Volume, by material and method

### matlockite-type BaIF
| source | value | notes |
|---|---|---|
| DFT-LDA | 26.78 Å³/atom | calculated |
| DFT (PBE) | 30.37 Å³/atom | calculated |
| DFT (r2SCAN) | 29.25 Å³/atom | calculated |
| CHGNet 0.3.0 (machine-learned potential) | 30.7 Å³/atom | calculated |
| MACE-MPA-0 (machine-learned potential) | 30.59 Å³/atom | calculated |
| hybrid DFT (HSE06) | 29.77 Å³/atom | calculated |
| DFT (PBEsol) | 28 Å³/atom | calculated |
| PBE0 | 29.58 Å³/atom | calculated |
| lab | 28.74 Å³/atom | diffraction |

### KSrNb2O6F (Immm)
| source | value | notes |
|---|---|---|
| DFT (r2SCAN) | 15.11 Å³/atom | calculated |
| lab | 15.00 Å³/atom | 298 K, diffraction |

### Nb4N5 (I4/m)
| source | value | notes |
|---|---|---|
| DFT (PBEsol) | 11.02 Å³/atom | calculated |
| hybrid DFT (HSE06) | 11.04 Å³/atom | calculated |
| HSEsol | 10.87 Å³/atom | calculated |
| DFT (PBE) | 11.32 Å³/atom | calculated |
| PET-MAD-S 1.6 (machine-learned potential) | 11.22 Å³/atom | calculated |
| DFT (r2SCAN) | 11.25 Å³/atom | calculated |
| r²SCAN+rVV10 | 11.19 Å³/atom | calculated |
| PET-OMAD-S (machine-learned potential) | 11.05 Å³/atom | calculated |
| lab | 11.28 Å³/atom | diffraction |

### β-FeSe (P4/nmm)
| source | value | notes |
|---|---|---|
| r²SCAN0 | 23.33 Å³/atom | calculated |
| revPBE | 30.4 Å³/atom | calculated |
| MS2 | 21.54 Å³/atom | calculated |
| revTPSS | 19.31 Å³/atom | calculated |
| r²SCAN+D3 | 21.09 Å³/atom | calculated |
| LAK | 23.53 Å³/atom | calculated |
| DFT (r2SCAN) | 22.29 Å³/atom | calculated |
| PBE0 | 24.92 Å³/atom | calculated |
| lab | 19.66 Å³/atom | 295 K, diffraction |